{"compound": "Pt7Ni5", "space_group": "Pmm2", "method": "r2SCAN meta-GGA", "remark": "doubtful", "enthalpy of formation [eV/atom]": -0.10}
{"compound": "TlZnInSe3", "space_group": "P21/m", "method": "r2SCAN+rVV10", "enthalpy of formation [eV/atom]": -0.66}
{"compound": "Hf6Zn6O", "space_group": "Fd-3m", "method": "r2SCAN meta-GGA", "enthalpy of formation [eV/atom]": -0.68}
{"compound": "ordered FeIn0.2Al0.8", "space_group": "P4/mmm", "method": "DFT (PBEsol)", "enthalpy of formation [eV/atom]": -0.21}
{"compound": "Ba3In2O5Cl2", "space_group": "I4/mmm", "method": "r2SCAN meta-GGA", "enthalpy of formation [eV/atom]": -2.52}
{"compound": "K2TaRuO6", "space_group": "Fm-3m", "method": "MACE-MPA-0 (machine-learned potential)", "remark": "not the ground state", "enthalpy of formation [eV/atom]": -2.07}
{"compound": "TiPoO4", "space_group": "P21212", "method": "r2SCANh", "enthalpy of formation [eV/atom]": -2.08}
{"compound": "Ta4ZrRh", "space_group": "P4/mmm", "method": "r2SCAN meta-GGA", "enthalpy of formation [eV/atom]": -0.10}
{"compound": "RbBaPS4", "space_group": "Pnma", "method": "HSE06 hybrid DFT", "enthalpy of formation [eV/atom]": -1.34}
{"compound": "Fe3TeO8", "space_group": "P2", "method": "r2SCAN+U", "enthalpy of formation [eV/atom]": -1.41}
{"compound": "β-Na2S2", "space_group": "P63/mmc", "observed": "formation enthalpy = -398 kJ/mol, or -1.03 eV/atom (powder, 298.15 K, experimental value quoted from the National Bureau of Standards tables)", "method": "r2SCAN meta-GGA", "enthalpy of formation [eV/atom]": -1.01}
{"compound": "Hg4SnTe4Se", "space_group": "Cm", "method": "DFT (PBEsol)", "enthalpy of formation [eV/atom]": -0.12}
{"compound": "SrThAs2", "space_group": "R-3m", "method": "r2SCAN+rVV10", "enthalpy of formation [eV/atom]": -1.61}
{"compound": "Ta2NbAl", "space_group": "P4/mmm", "method": "r2SCAN meta-GGA", "enthalpy of formation [eV/atom]": -0.18}
{"compound": "Ba3PbSn4O12", "space_group": "P4mm", "method": "DFT-LDA", "enthalpy of formation [eV/atom]": -2.33}
{"compound": "GaAl3N3Sb", "space_group": "P3m1", "method": "HSE06 hybrid DFT", "remark": "doubtful: it includes the strain energy of another functional's geometry", "enthalpy of formation [eV/atom]": -0.94}